Simulation summary

Within MACE-MPA-0 (machine-learned potential), Sc2Ga2AlN5 (space group R3m) is found to have a volume of 10.2 Å³ per atom.
Within r²SCAN+SOC, Nb₃As (space group Pm-3n) is found to have a volume of 16.8 Å³ per atom. Measurements on Nb3As (P42/n) find a volume of 17.22 Å³/atom (diffraction).
Within PBEsol, TiPd (space group P4/nmm) is found to have a volume of 15.3 Å³ per atom. In the lab, TiPd (Pm-3m) shows a volume of 16.08 Å³/atom (diffraction).
ordered Hg₀.₂₅Mg₀.₇₅Se₀.₂₅Te₀.₇₅ (space group P3m1) was studied in PET-MAD-S 1.6 (machine-learned potential), where its volume equals 32.3 Å³ per atom.
Within r²SCAN+U, RbYMnWO₆ (space group P2₁) is found to have a volume of 14.2 Å³ per atom.
Within PBEsol, GaBr2I (space group P63/mmc) (-1.5% biaxial strain in the (11-20) plane) is found to have a volume of 39.1 Å³ per atom.
MnFeNi (space group Imm2) was studied in SevenNet-0 (machine-learned potential), where its volume equals 11.0 Å³ per atom.
Ca4GaSi3 (space group Pmm2) was studied in r²SCAN, where its volume equals 24.4 Å³ per atom.
Cd2GeSe4 (space group Fmm2) was studied in PBEsol (remark: doubtful: it relaxed to a cell whose proportions differ from the given one's by over 8%), where its volume equals 27.5 Å³ per atom.
Ta₃Ir₃Bi₂ (space group Amm2) was studied in r²SCAN+rVV10, where its volume equals 20.6 Å³ per atom.
Within PBEsol, Y5Al2O2 (space group Imma) is found to have a volume of 22.2 Å³ per atom.
Within SevenNet-0 (machine-learned potential), Ca₄AuCu (space group I422) (-1% biaxial strain parallel to (001)) is found to have a volume of 29.0 Å³ per atom.